Calculated properties

compound, symmetry, theory, atomic volume [Å3/atom], experiment
ZrNbRu2, P4/mmm, PET-OMat-S (machine-learned potential), 16.7, -
Ru6PdPt6Au8, C2/m, r2SCAN, 15.6, -
Mo2IrPt, Pmm2, r2SCAN, 14.9, -
K2PuTiTe4, P2/m, r²SCAN+rVV10, 33.6, -
Bi2O3, R-3c, PBEsol, 15.9, Bi2O3 (P-421c): volume = 16.91 Å³/atom (diffraction)
AcCuBi2, I4/mmm, r²SCAN+rVV10, 28.2, -
W3Mo5, Pmm2, r2SCAN, 15.7, -
TaPd2, Immm, r2SCAN, 15.5, volume = 15.36 Å³/atom (diffraction)